{"formula": "NaN3", "sg": "C2/m", "xc": "r²SCAN", "volumetric mass density [g cm⁻³]": 1.957, "⟨d_NN⟩ [Å]": 1.493, "unit-cell parameter a [Å]": 6.085, "b-axis length [Å]": 3.629, "lattice constant c [Å]": 5.176, "angle between the a and c axes of the conventional cell [deg]": 105.1, "expt.": "a = 6.211, b = 3.658, c = 5.323 Å (on the paper's own axes); NaN3 (F5_1, trigonal, R-3m): density 1.846 g/cm³"}
{"formula": "O9P2Sn4", "sg": "No. 4", "xc": "r2SCAN+rVV10", "total magnetic moment per atom [μB per atom]": 0.00}
{"formula": "AgLi2NbO4", "sg": "No. 31", "xc": "r²SCAN", "formation energy [eV atom⁻¹]": -2.15}
{"formula": "F12Pb2Sr3Tl2", "sg": "No. 12", "xc": "GGA-PBEsol", "formation energy [eV atom⁻¹]": -2.94}
{"formula": "CoKO2", "sg": "No. 122", "xc": "r2SCAN+U+rVV10", "V/N [A^3/atom]": 14.5, "expt.": "CoKO2 (P4/nmm): volume 14.36 Å³/atom (diffraction)"}
{"formula": "AlF6MgNa", "sg": "No. 163", "xc": "r²SCAN", "total magnetic moment per atom [μB per atom]": 0.00}
{"formula": "rhombohedral aluminum carbide", "sg": "No. 166", "xc": "PET-OMAD-S (machine-learned potential)", "formation energy [eV atom⁻¹]": -0.10, "expt.": "formation enthalpy -209 kJ/mol (298 K)"}
{"formula": "Cu3Au-type Pt3Sc", "xc": "GGA-PBEsol", "intrinsic resistivity at 300 K [μΩ cm]": 15.1}
{"formula": "H7PSi7", "sg": "No. 1", "xc": "HSE", "calculated electronic band gap [eV]": 2.67}
{"formula": "MgNiP", "sg": "No. 216", "xc": "DFT-LDA", "minimum optical phonon frequency ω_min at the Γ point (imaginary modes negative) [cm^-1]": 228.0}
{"formula": "LiAlSi", "sg": "F-43m", "case": "+2% biaxial strain in the (110) plane", "xc": "PBEsol+D3(BJ)", "strain energy per atom [meV per atom]": 6.612, "average of the two in-plane principal stresses (tension taken as positive) [GPa]": 3.115}
{"formula": "Bi2CdTe4", "sg": "No. 166", "xc": "HSE", "calculated direct gap E_g^dir [eV]": 0.79}
{"formula": "B2Na2O6Ti", "sg": "No. 148", "xc": "HSE", "calculated electronic band gap [eV]": 4.66}
{"formula": "CdCs2Se4Ti", "sg": "No. 70", "case": "gap: HSE06", "xc": "the Bethe-Salpeter equation (on r2SCAN's bands)", "BSE binding energy of the lowest singlet exciton [eV]": 1.306, "first bright exciton energy above S_1 [meV]": 360, "E(first non-dark singlet) − E(S_1) [meV]": 347, "total oscillator strength per unit volume of the lowest-energy bright exciton [per nm³]": 0.44, "first bright exciton's oscillator strength in its most strongly absorbed polarisation [per nm³]": 1.3, "ΔE_ST [meV]": 57.8}
{"formula": "Hg2Y", "sg": "No. 191", "xc": "r²SCAN", "maximum on-site magnetic moment [μ_B]": 0.14, "magnetization [T]": 0.04, "spin polarization ratio at the Fermi energy (absolute value) [%]": 31, "min(E_non-FM) − E_FM [meV per magnetic atom]": 11}
{"formula": "BiGaO3", "sg": "No. 8", "xc": "vdW-DF3-opt2", "volumetric mass density [g cm⁻³]": 8.25, "energy relative to competing phases [meV per atom]": 10}